The ionization potential is 589 kJ/mol for Er and 1007 kJ/mol for Hg.